According to DD-RSH-CAM with spin-orbit coupling, pyrochlore Ta$_2$Sn$_2$O$_7$ (geometry optimized with r2SCAN) has a computed bandgap energy of 2.54 eV.
According to HSE06, Cr$_3$Mo$_2$C$_2$ (C2/m, No. 12) (uniaxially strained by +2.4% along [100], zero transverse strain) has a computed bandgap energy of 0.00 eV.
According to HSE06, the (110) surface of Ba2CdAsBi (Cmc21) (4.6 Å film) has a computed bandgap energy of 1.20 eV.
At the HSE06 level, CuSmO$_2$ (R-3m, No. 166) (remark: 4f levels left out) shows a computed bandgap energy of 3.80 eV.
According to r²SCAN+rVV10, Au$_3$Cs$_6$ICl$_2$ (C2/m, No. 12) has a computed bandgap energy of 3.18 eV.
At the r²SCAN50+SOC level, ordered GeS$_{0.75}$Se$_{0.25}$ (I4/mmm, No. 139) shows a computed bandgap energy of 1.23 eV.
At the HSE06 level, Cd2Zn3Se4Te (Imm2) (on the lattice of Mg2Zn3Se4Te) shows a computed bandgap energy of 1.63 eV.
According to HSE06, Np$_2$OCl$_8$ (Immm, No. 71) has a computed bandgap energy of 2.81 eV.
According to WC, Ga$_2$Pt$_2$ScIn (P-3m1, No. 164) (pressurized to 5 GPa) has a computed bandgap energy of 0.00 eV.
According to PBEsol+DMFT, MgMnRu4Ga2 (P4/mmm) (at 7.5 GPa) has a computed bandgap energy of 0.00 eV.
According to HSE06, Ga (R-3m) (at 2 GPa) has a computed bandgap energy of 0.00 eV. In the lab, Ga (Cmce) at ambient pressure shows a band gap of 0 eV (a metal, no gap).
At the HSE06 level, ordered In$_{0.5}$Al$_{0.25}$Ga$_{0.25}$Se (C2, No. 5) shows a computed bandgap energy of 0.93 eV.
According to HSE06, GaCeBr (P-3m1, No. 164) has a computed bandgap energy of 0.12 eV.
According to HSE06, MgB$_2$GeO$_6$ (R-3, No. 148) ((11-20) in-plane biaxial strain of +3%) has a computed bandgap energy of 6.25 eV.
According to HISS, Sr4GeTeI2 (P2/m) (+3% uniaxial strain along [100], other dimensions held) has a computed bandgap energy of 0.82 eV.
At the r2SCAN level, Sr2CaAg2Al7 (R-3m) shows a computed bandgap energy of 0.00 eV.
According to r2SCAN, Ra$_3$Tl$_4$O$_9$ (R32, No. 155) has a computed bandgap energy of 0.07 eV.
At the HSE06 level, ZrSc$_2$Cd (P4/mmm, No. 123) ((001) in-plane biaxial strain of +1.5%) shows a computed bandgap energy of 0.00 eV.
According to HSE06, phosphorus pentoxide (P$_2$O$_5$) (C2/m, No. 12) has a computed bandgap energy of 7.21 eV. Experiment gives P2O5 (amorphous) an optical gap of 8.6 eV (UV absorption edge).
At the HSE06 level, a random substitutional alloy of GaN$_{0.933}$Sb$_{0.067}$ (F-43m, No. 216) shows a computed bandgap energy of 0.90 eV.
According to HSE06, US2I2 (C2/m) has a computed bandgap energy of 2.64 eV.
At the PBEsol level, CdInBiTe (R3m) shows a computed bandgap energy of 0.00 eV.
At the HSE06 level, PdPt$_2$Ca$_3$Sr (R-3m, No. 166) (R-3m chemical order, 50% hetero-pairs) shows a computed bandgap energy of 0.00 eV.
At the PBEsol level, ordered LiTaSe$_{0.5}$Te$_{1.5}$ (P3m1, No. 156) (pressurized to 2 GPa) shows a computed bandgap energy of 0.56 eV.
At the r2SCAN level, CoLa$_2$Si$_3$ (P6/mmm, No. 191) shows a computed bandgap energy of 0.00 eV.
At the HSE06 level, a (010)-oriented surface of Hg$_2$CdSe$_3$ (Cc, No. 9) (13.0 Å thin film) shows a computed bandgap energy of 1.18 eV.
According to r2SCAN, CuSeS (P2/m, No. 10) has a computed bandgap energy of 0.00 eV. In experiments on CuSeS (phase not stated), the band gap is 0 eV (a metal, no gap).
According to r²SCAN+U+rVV10, MnCa$_3$Cl$_8$ (R-3m, No. 166) has a computed bandgap energy of 4.52 eV.
At the HSE06 level, BiNa$_2$K (Fm-3m, No. 225) shows a computed bandgap energy of 0.46 eV.
According to HSE06, MgCaS$_2$ (R-3m, No. 166) has a computed bandgap energy of 3.77 eV.
At the HSE06 level, AcBi2O4Br (P4/mmm) shows a computed bandgap energy of 1.98 eV.
At the HSE06 level, Zn$_4$Mg$_2$SeS$_4$Te (P3, No. 143) shows a computed bandgap energy of 3.09 eV.